Computed values

Within r2SCAN+rVV10, ZrNp3Rb3S8 (R-3m, No. 166) is found to have a formation energy from the elements of -1.9 eV per atom.
The point defect Pd_Rh in CoRhRu (P3m1, No. 156) (1 in 9) was studied in BEEF-vdW, where its average DOS within approximately ±0.4 eV of the Fermi level equals 1.298 states/eV per atom, its spin polarization ratio near the Fermi energy equals -10.80 % and its largest local magnetic moment (spin contribution) equals 1.533 Bohr magnetons.
Within DFT (r2SCAN), AlIn2Sr2 (C2/m, No. 12) is found to have a CIE L* of 79, a redness (a*) of -3, a b* value of -1 and a C* (CIELAB color) of 3.
Y2Zn2Se (R-3m) was studied in DFT (r2SCAN), where its λ at the reflectance dip equals 510 nm and its reflectivity at the bottom of the spectral dip equals 31 %.
Within r2SCAN with HSE06 band edges, the point defect V_S in FePS (P2_1/c, No. 14) (in the growth that favours it most) is found to have a ΔE_f(q = +1) with the Fermi energy at the VBM of 2.44 eV, a ΔE_f(q = 0) with the Fermi energy at the VBM of 3.40 eV, a ΔE_f(q = -1) with the Fermi energy at the VBM of 4.39 eV and a ΔE_f(q = -2) with the Fermi energy at the VBM of 5.67 eV.
ScSbLa2O6 (R3) was studied in DFT (PBEsol), where its cell volume per atom equals 14 A^3/atom.
Within r2SCAN + SOC, AgCoSrP (P4/nmm, No. 129) is found to have a magnetocrystalline anisotropy K of -0.25 MJ/m³ and a magnetic anisotropy energy (MAE) of -0.13 meV per magnetic atom.
Within r2SCAN+rVV10 with HSE06 band edges, I41/amd TiO2(112) on Cmcm La3TaO7(100) is found to have a band offset VBM(film) − VBM(substrate) of -2.82 eV and a band offset CBM(film) − CBM(substrate) of -4.15 eV.
Within HSE06 + SOC, p-type carriers in ScBiO4 (P2/c, No. 13) is found to have a Seebeck coefficient at 900 K and a carrier concentration of 1e+18 cm⁻³ of 865 μV/K, a Seebeck coefficient at 900 K and a carrier concentration of 1e+19 cm⁻³ of 666 μV/K, a Seebeck coefficient at 900 K and a carrier concentration of 1e+20 cm⁻³ of 468 μV/K and a Seebeck coefficient at 900 K and a carrier concentration of 1e+21 cm⁻³ of 272 μV/K.
Within DFT (r2SCAN), NpAlBa2S6 (Fm-3m, No. 225) is found to have a net spin moment of 0.2 μ_B/atom.
Interstitial Cl in amorphous AlN (mean over sites) was studied in hybrid DFT (HSE06) (remark: this method missed its lab check in oxides; a learned potential made the glass; only 1 of 6 sites gave a value), where its vertical charge transition level above the VBM, charge -1 to 0 equals 0.61 eV and its vertical trap depth below the conduction band edge for q = -1 → 0 equals 2.78 eV.
Sn3PoS8 (R-3m, No. 166) was studied in r2SCAN+rVV10, where its formation energy from the elements equals -0.4 eV per atom.
Within rVV10, Zn3Mg3Te5Se (Cm, No. 8) (remark: without LO-TO splitting) is found to have a highest optical phonon frequency at Γ of 268 cm-1.
Within DFT (r2SCAN), Au3In2Bi (Cmcm) is found to have a ρλ along the worst axis of 18.6 ×10⁻¹⁶ Ω m².
PtFe2 (Cmmm, No. 65) (on the lattice of Fe2Co) was studied in EAM (force field), where its lowest zone-center optical phonon frequency (negative if imaginary) equals 77.09 cm-1.
PuCrO6 (C2, No. 5) was studied in r2SCAN+rVV10, where its energy above hull (E_hull) equals 42 meV/atom, its E_coh equals 5.26 eV per atom, its calculated density equals 5.98 g/cc and its formation energy per atom including spin-orbit coupling equals -2.229 eV per atom.
Imma MgB7(010) on F-43m InP(110) was studied in r2SCAN+rVV10, where its interface separation energy equals 2.45 J/m^2, its shortest film–substrate distance equals 2.07 Å and its dipole potential step across the interface equals -0.973 eV.
Within DFT (r2SCAN), TaPbS2 (P6_3/mmc, No. 194) is found to have a cell volume per atom of 22 A^3/atom.
CoTa4Si (I422, No. 97) (+0.8% uniaxial strain along [110]) was studied in hybrid DFT (HSE06) (remark: without LO-TO splitting), where its highest optical phonon frequency at Γ equals 435 cm-1.
Al4GaRhY (P4/mmm, No. 123) was studied in DFT (r2SCAN), where its electric field gradient V_zz at Al equals 4.40 ×10²¹ V/m², its quadrupole asymmetry parameter for aluminum equals 0.63, its size of the Al NMR quadrupolar coupling C_Q equals 15.6 MHz and its frequency of the uppermost Al NQR line equals 4.39 MHz.
PtFe6Mn (Pmm2, No. 25) was studied in DFT (PBEsol), where its formation energy from the elements equals 0.0 eV per atom.
Within DFT (PBEsol), lorandite (TlAsS2) is found to have a calculated direct gap E_g^dir of 1.47 eV. When TlAsS2 (P21/c) is measured, the band gap is 2.25 eV (lorandite, single crystal, polarized optical spectroscopy).
Within DFT (r2SCAN), Li(H2SeO3)(HSeO3) (Pc) is found to have a formation energy from the elements of -1.1 eV per atom. As measured, it has a formation enthalpy of -1371.7 kJ/mol (single crystal, 298.15 K, solution calorimetry).
Within DFT (r2SCAN), LiCaMgAlS4 (Pc) is found to have a static dielectric constant of 7.